- RbLiEu2F6 (P4/nmm): PBE calculated energy gap 0.0 eV
- baddeleyite-type TaON(111): r2SCAN γ_surf 1.6 J/m2
- LaRh3B2 (P6/mmm): r2SCAN density ρ 9.52 g/cc, E_hull (compound itself excluded from the hull) 20 meV per atom, cohesion energy 6.16 eV atom⁻¹, D(E_F) 0.48 per eV per atom
- BaGeCO (P3m1): LDA calculated min. direct gap 1.051 eV
- LiScO2 (I4_1/amd): r2SCAN magnetic moment per atom 0.0 Bohr magnetons per atom
- W3Re2 (R-3m): PBEsol (remark: without LO-TO splitting) ω_max(Γ) 184 1/cm
- WMoGe (R3m): WC D(E) averaged from about 0.2 eV below to about 0.2 eV above E_F 0.576 states/eV per atom, mean magnitude of the group velocity on the Fermi surface 3.432 10⁵ m/s
- ordered W0.75Mo0.25O2 (P1): r2SCAN volume per atom 11 Å3/atom
- BaHfAs2O6 (P-3m1): PBEsol density ρ 4.99 g/cc
- Ba2SrY4O9 (R32): r2SCAN magnetic moment per atom 0.0 Bohr magnetons per atom
- CaYNiSi2 (C2/m): r2SCAN formation energy per atom -0.7 eV atom⁻¹
- V2F5 (C2): r2SCAN+U formation energy per atom -3.1 eV atom⁻¹
- In2ScN3 (P-3m1): LDA conduction-band effective mass 0.16 m_0
- PbI2 (P4_2/mnm): r2SCAN+rVV10 density ρ 5.60 g/cc, E_hull (compound itself excluded from the hull) 57 meV per atom, cohesion energy 2.68 eV atom⁻¹ [lab value: PbI2 (P-3m1): cohesive energy 139.7 kcal/mol, or 2.019 eV per atom; PbI2 (hexagonal, layered, P-3m1): density 6.2 g/cm³]
- CaCu3Ga2 (Cmmm), wavelength: 555, thickness: 10: PBEsol, for the best-conducting or the mean polarisation (remark: above a zero of ε1 at 1.98 eV that is too damped to count) energy ħω_pl of the lowest plasma resonance (highest-conductivity or mean polarisation) 13.19 eV
- CrO2 (C2/m): r2SCANh formation energy per atom -2.1 eV atom⁻¹ [lab value: CrO2 (TiO2 type): formation enthalpy -598 kJ/mol]
- ordered Ba0.5Sr0.5Tl3 (P4/mmm): r2SCAN formation energy per atom -0.3 eV atom⁻¹
- Lu2(BO3)F3 (R32): r2SCAN formation energy per atom -3.8 eV atom⁻¹
- Al6PN5 (P31m): PET-OMAD-S (machine-learned potential) bulk modulus B 167 GPa
- orthorhombic Ga2Se3 (Imm2): r2SCAN+rVV10 volume per atom 25 Å3/atom [lab value: Ga2Se3 (Cc): volume 24.56 Å³/atom (diffraction)]
- Sr2InOsO6 (P2_1/c): r2SCAN density ρ 7.28 g/cc, E_hull (compound itself excluded from the hull) -38 meV per atom, cohesion energy 5.35 eV atom⁻¹
- ScNbB3 (Cmcm): r2SCAN density ρ 5.38 g/cc, cohesion energy 6.67 eV atom⁻¹, D(E_F) 0.29 per eV per atom
- ScSbS3 (Pnma), temperature: 300: Boltzmann equation in PET-MAD, on a structure that the potential relaxed and DFT didn't coherence fraction κ_C/κ_L at 300 K (MLIP, BTE) 17 %, τ_4ph⁻¹/τ_tot⁻¹ for heat-carrying phonons at T = 300 K (machine-learned potential, Boltzmann equation) 6 %, phonon MFP at 50% of cumulative κ_L at 300 K from the Boltzmann transport equation with an MLIP 4.6 nm
- K2OsBr6 (Fm-3m): PBE largest atomic magnetic moment 1.21 Bohr magnetons, magnetisation μ_0M 0.08 T, magnitude of the spin polarization at the Fermi level 100 %, energy change from FM to the most stable non-FM ordering 13 meV per magnetic atom